r2SCAN+rVV10 run on Mg₅TeSe₄ (I4̄m2) finished: bulk modulus B = 48 GPa
r2SCAN meta-GGA run on BaZr₈Te₉ (P6̄m2) finished: bulk modulus B = 84 GPa
DFT (PBEsol) run on Mg₄Pd₃Zn (R3̄m) finished: bulk modulus B = 91 GPa
r2SCAN meta-GGA run on YNiZn₄ (Cmmm) finished: bulk modulus B = 103 GPa
r2SCAN meta-GGA run on anticotunnite Mg₂Si finished: bulk modulus B = 60 GPa [measured: Mg2Si (Fm-3m): bulk modulus 55 GPa]
r2SCAN+D3(BJ) run on C₅N₄ (R3c) finished: bulk modulus B = 10 GPa [measured: bulk modulus 4.4 GPa (equation of state under compression)]
r2SCAN meta-GGA run on ZnBeVBO₆ (C2) finished: bulk modulus B = 111 GPa
r2SCAN meta-GGA run on Mg5AgGa2 (Pbam) finished: bulk modulus B = 52 GPa